DFT results

Crystal	Space group	System	Functional	Result	experiment
α-cadmium indium selenide	-	-	r2SCAN+rVV10	crystallographic density Dx 5.46 g/cm³; energy relative to competing phases -21 meV/atom; cohesive energy of the solid 3.20 eV per atom	density 5.54 g/cm³ (direct experimental density, not x-ray)
ZrTaOsIr	Cmcm, No. 63	-	GGA-PBE	formation energy per atom -0.6 eV per atom	-
NaNCO	R3m	at 2 GPa	GW (G0W0@PBE)	theoretical Eg 7.7 eV	-
CaCl2	Fm-3m	-	LDA	Voigt–Reuss–Hill shear modulus 17.24 GPa; modulus of elasticity (Hill average) 46.40 GPa; elastic constant C11 106.3 GPa; elastic constant C12 22.08 GPa; elastic constant C44 8.53 GPa	-
InGa3AsP3	Pmm2	-	r²SCAN	effective mass of electrons 0.13 m_0	-
RuCu2	I4/mmm, No. 139	-	r²SCAN	volume 12 Å³/atom	-
RbTaN2	I-42d, No. 122	-	GGA-PBE	theoretical direct band gap 2.42 eV	RbTaN2 (Pbca): band gap 2.5 eV (powder, diffuse reflectance)
NiCoF6	P2_1/c, No. 14	-	r2SCAN+U	formation energy per atom -2.0 eV per atom	-
NiHfS2	P6_3mc, No. 186	temperature: 600, doping: 21	r²SCAN	theoretical signed energy gap Eg including SOC (negative for overlapping bands) 0.16 eV	-
K2NiVF6	P4/mmm, No. 123	-	r2SCAN+U+rVV10 fit to orders, Monte Carlo	Néel temperature from energy mapping 118 K	-
Ti3AlGe	Pm-3m, No. 221	-	PET-MAD-S 1.6 (machine-learned potential)	bulk elastic modulus 93 GPa	-
BaZnSb2	P2_1/m, No. 11	-	GGA-PBEsol	net magnetization 0.0 μB/atom	-
MnTiN2	P2/c, No. 13	-	r²SCAN	formation energy per atom -1.2 eV per atom	-
Li3Cu2O4	C2/m, No. 12	-	r²SCAN	formation energy per atom -1.4 eV per atom	-
Tm3NbO7	Amm2	-	GGA-PBE	formation energy per atom -3.3 eV per atom	-
KMn2O3(OH)	P2_1/m, No. 11	-	r2SCAN+U+rVV10	theoretical Eg 1.8 eV	-
CsKCu4P2	R3m	-	HSE06	formation energy per atom -0.3 eV per atom	-
K3Al2As3	P2_1/m, No. 11	-	r2SCAN+rVV10	crystallographic density Dx 3.02 g/cm³; energy relative to competing phases -69 meV/atom; cohesive energy of the solid 3.15 eV per atom	-
ZrTiN	Pmn2_1, No. 31	-	PET-OMat-S (machine-learned potential)	Voigt–Reuss–Hill shear modulus 106.5 GPa; modulus of elasticity (Hill average) 266.5 GPa; isotropic Poisson ratio (VRH) 0.251; longitudinal sound velocity vl (polycrystalline) 7.360 km/s; S-wave velocity of the polycrystalline material 4.246 km/s; θD from the mean sound velocity 577.7 K	-
SrCu2SiSe4	I222, No. 23	-	HSE06	theoretical direct band gap 1.30 eV	-
ZrBeB	P-6m2, No. 187	-	r²SCAN	ρph(300 K) along the best-conducting direction (r2SCAN) 12.63 uOhm cm; r2SCAN electrical resistivity anisotropy ratio (max/min) 1.2; r2SCAN electron-phonon resistivity at 77 K in the Ziman approximation 0.94 uOhm cm; r2SCAN relative temperature coefficient of the electron-phonon resistivity, d(ln ρ)/dT, at room temperature 0.469 % per K; Drude relaxation time at room temperature (r2SCAN) 11.7 fs; plasma energy ħω_p (r2SCAN) 5.60 eV	-
MoS2	-	sheet, two layers, turned 180°, S over S	PBE+D3(BJ)	interlayer binding energy Eb of the two sheets 0.339 J m-2	-
YV6Sn6	P6/mmm, No. 191	-	SCAN	mean density of states in a window of roughly ±0.4 eV centred on EF 0.562 states/eV per atom	-
In3Ta3O6(BO3)2	P31m, No. 157	-	r2SCAN+rVV10	theoretical direct band gap 1.98 eV	-